DFT results

compound	symmetry	system	measured	theory	remark	result
TiF2	Fm-3m	-	-	CHGNet 0.3.0 (machine-learned potential)	without LO-TO splitting	highest zone-center phonon frequency 223 cm⁻¹
sodium technetium chloride (NaTcCl6)	R-3	-	-	r²SCAN+rVV10	-	volume 23.6 Å³ per atom
strontium nickel oxide (Sr4Ni11O25)	P-1	-	-	r²SCAN+rVV10	the magnetic order is undecided	largest atomic moment 1.49 μB; magnetisation 0.00 T; lead of parallel spins over the best other order -2 meV per magnetic atom
gallium nitride	-	under uniaxial strain of -3% in the [0001] direction, other dimensions fixed	unstrained GaN (P63mc): band gap 3.36 eV (bulk)	r²SCANh	-	computed smallest direct gap 3.260 eV
cubic perovskite PTO	-	-	PbTiO3 (tetragonal perovskite, P4mm): bulk modulus 88 GPa (single crystal, Brillouin light scattering)	PBE	-	bulk modulus 173 GPa
GaAl2P2Sb	P3m1	uniaxially strained by +3% along [0001]	-	PBEsol	without LO-TO splitting	highest zone-center phonon frequency 395 cm⁻¹
cerium rhodium boride (CeRh2B2)	Fddd	-	-	r2SCAN	-	density 8.24 g/cm³; energy above competing phases 21 meV/atom; cohesive energy 6.18 eV/atom; states at Fermi level 0.46 per eV per atom
Nd8Ti8O19Se9	P4/mmm	-	-	HSE06	4f levels left out	computed least direct gap 1.28 eV
yttrium telluride (YTe2)	P4/nmm	-	-	r2SCAN	-	share of sunlight that a flat surface absorbs 52 %; plasmonic quality −ε1/ε2 at 633 nm 0.00; reflectance at 633 nm 30 %; transmittance of daylight through a film 10 nm thick 60 %
Rb5(NO2)(OH)4	P1	-	-	HSE06+D3	-	net magnetic moment 0.00 μB per atom
BN	F-43m	+0.5% biaxial strain in the (001) plane	-	PBEsol+D3(BJ)	-	energy relative to the unstrained cell 0.802 meV/atom; mean in-plane stress, positive in tension 4.301 GPa
rubidium niobium bromide (RbNbBr3)	P63/mmc	-	-	r2SCAN	-	density 4.46 g/cm³; energy above competing phases 87 meV/atom; cohesive energy 3.58 eV/atom
KTcO(PO4)	C2/c	-	-	r2SCAN	-	formation energy -2.12 eV per atom
Sr2InTaO6	P21/c	-	-	r2SCAN	-	shortest distance from In to another atom 2.157 Å
NaNO2	Imm2	+2.25% shear strain between [010] and [100]	unstrained NaNO2 (Imm2): optical gap 3.22 eV (77 K, optical absorption onset)	HSE06@PBE	-	computed smallest direct gap 4.535 eV
hafnium zirconium aluminum nitride (HfZrAlN3)	I4mm	-	-	PBEsol	-	bulk modulus 261 GPa
ordered In0.5Ga0.5S	I4/mcm	-	-	r²SCAN+rVV10	-	volume 22.8 Å³ per atom
NaFeO2	Pna21	-	density 3.36 g/cm³ (β, orthorhombic, calculated from X-ray cell)	r²SCAN+rVV10	-	density 3.47 g/cm³; energy above competing phases -51 meV/atom; cohesive energy 4.75 eV/atom
holmium bismuth oxide (Ho3BiO3)	C2/m	temperature: 300	-	r2SCAN	-	lattice thermal conductivity along c at 300 K by the Boltzmann equation in r2SCAN 1.60 W/(m K)
MgB2C2	Pnnm	-	-	DD-r²SCANH	-	computed band gap 2.35 eV
LaAgPb	P63mc	-	-	PBEsol	-	net magnetic moment 0.00 μB per atom
KAgTe	Pnma	temperature: 600	-	PET-OMAD, anharmonic (SCPH), on a structure that the potential relaxed and DFT didn't	-	lowest static frequency in the superlattice at 600 K by SCPH in a learned potential 26 cm⁻¹; static frequency of the softest mode that doubles the cell at 600 K by SCPH in a learned potential 26 cm⁻¹; static frequency of the lowest optical mode at Γ at 600 K by SCPH in a learned potential 29 cm⁻¹; anharmonicity σ at 600 K by SCPH in a learned potential 0.50; volume at 600 K by SCPH in a learned potential 29.23 Å³ per atom; vibrational free energy at 600 K by SCPH in a learned potential -244.7 meV per atom
ordered MoAs0.5P0.5	P-6m2	-	-	PBEsol	-	formation energy -0.53 eV per atom
wurtzite AlP	P63mc	(11-20) surface, 3.9 Å film	bulk AlP (cubic, F-43m): band gap 2.42 eV	PBEsol	-	computed band gap 2.16 eV